[r2SCAN meta-GGA] Ba2RhPt3Ge4 (space group P-4m2, no. 115): E_above_hull = 59 meV atom⁻¹, atomisation energy per atom = 4.99 eV per atom, Fermi-level density of states = 0.57 per eV per atom, γ_band = 13.4 mJ/(mol K²), theoretical density = 10.05 g/cm³, E_form (SOC) = -0.771 eV per atom
[r2SCAN meta-GGA] IrPdB (space group Fdd2, no. 43): constant-volume heat capacity at 50 K = 17.7 J/(mol K), constant-volume heat capacity at 100 K = 37.8 J/(mol K), constant-volume heat capacity at 200 K = 55.5 J/(mol K), constant-volume heat capacity at 298 K = 63.6 J/(mol K), constant-volume heat capacity at 600 K = 71.4 J/(mol K), constant-volume heat capacity at 1000 K = 73.5 J/(mol K)
[r2SCAN meta-GGA] Hf9In2Ga (space group P4/mmm): E_above_hull = 35 meV atom⁻¹, atomisation energy per atom = 5.61 eV per atom, Fermi-level density of states = 0.72 per eV per atom, γ_band = 20.3 mJ/(mol K²), theoretical density = 12.59 g/cm³, E_form (SOC) = -0.202 eV per atom
[r2SCAN meta-GGA] ThTcAsN (space group P4/nmm, no. 129): E_above_hull = 0.0 meV atom⁻¹, atomisation energy per atom = 6.19 eV per atom, Fermi-level density of states = 0.29 per eV per atom, γ_band = 2.76 mJ/(mol K²), theoretical density = 9.48 g/cm³, E_form (SOC) = -1.226 eV per atom
[r2SCAN meta-GGA] Cu7In3 with 6 of 28 Cu atoms replaced by Ni: ΔV/V on formation from the elements = -10.3 %, formation energy relative to the pure elements = -0.0628 eV/atom, energy above competing phases = 0.030 eV/atom
[r2SCAN meta-GGA] SrSn4(PO4)6 (space group R-3, no. 148): phonon entropy Sph(50 K) = 49 J/(mol K), phonon entropy Sph(100 K) = 158 J/(mol K), phonon entropy Sph(200 K) = 388 J/(mol K), phonon entropy Sph(298 K) = 592 J/(mol K), phonon entropy Sph(600 K) = 1054 J/(mol K), phonon entropy Sph(1000 K) = 1460 J/(mol K)
[r2SCAN meta-GGA] LuPt2Si2 (space group P4/nmm, no. 129): constant-volume heat capacity at 50 K = 45.0 J/(mol K), constant-volume heat capacity at 100 K = 75.0 J/(mol K), constant-volume heat capacity at 200 K = 104.0 J/(mol K), constant-volume heat capacity at 298 K = 114.0 J/(mol K), constant-volume heat capacity at 600 K = 122.0 J/(mol K), constant-volume heat capacity at 1000 K = 123.5 J/(mol K)
[a learned potential, harmonic, at constant volume, without any electrons' part, on a structure that the potential relaxed and DFT didn't] NbNOF6 (space group P-1, no. 2): constant-volume heat capacity CV at 298 K (MLIP, harmonic approximation) = 180.9 J/(mol K)
[PBEsol+DMFT] TiCoIrAl (space group Pmmm, no. 47), using the TiCoNiAl cell parameters: electronic heat capacity coefficient = 10.636 mJ/(mol K²)
[PBEsol+DMFT] Ni5SiS2 (space group I4/mmm): electronic heat capacity coefficient = 12.744 mJ/(mol K²)
[PBEsol+DMFT] Co3GaAl2In (space group C2/m, no. 12): electronic heat capacity coefficient = 22.239 mJ/(mol K²)
[r2SCAN meta-GGA] CaIrGe (space group Pnma): E_above_hull = 26 meV atom⁻¹, atomisation energy per atom = 5.09 eV per atom, Fermi-level density of states = 0.47 per eV per atom, γ_band = 3.36 mJ/(mol K²), theoretical density = 8.99 g/cm³, E_form (SOC) = -0.715 eV per atom
[r2SCAN meta-GGA] α-MgSO4: direction-averaged CLTE at 300 K = 11.98 ppm/K, average Grüneisen parameter at 300 K = 1.114, isobaric heat capacity Cp at T = 300 K = 95.40 J/(mol K), S at 298.15 K = 85.38 J/(mol K); vs expt.: linear thermal expansion coefficient 12.5 10⁻⁶/K (300 K, neutron powder diffraction); MgSO4 (orthorhombic): standard entropy 91.6 J/(mol K) (298 K); MgSO4 (phase not stated): heat capacity 96.2 J/(mol K) (298 K)
[r²SCAN+rVV10] La5Sb2 (space group C2/c, no. 15): E_above_hull = 88 meV atom⁻¹, atomisation energy per atom = 4.67 eV per atom, Fermi-level density of states = 0.72 per eV per atom, γ_band = 11.97 mJ/(mol K²), theoretical density = 6.45 g/cm³, E_form (SOC) = -0.849 eV per atom
[PBEsol+DMFT] V3Pd2 (space group I4/mmm, no. 139): electronic heat capacity coefficient = 13.960 mJ/(mol K²)
[r2SCAN meta-GGA] BaCa4Mg (space group P4/mmm, no. 123): E_above_hull = 29 meV atom⁻¹, atomisation energy per atom = 2.02 eV per atom, Fermi-level density of states = 0.84 per eV per atom, γ_band = 11.88 mJ/(mol K²), theoretical density = 2.08 g/cm³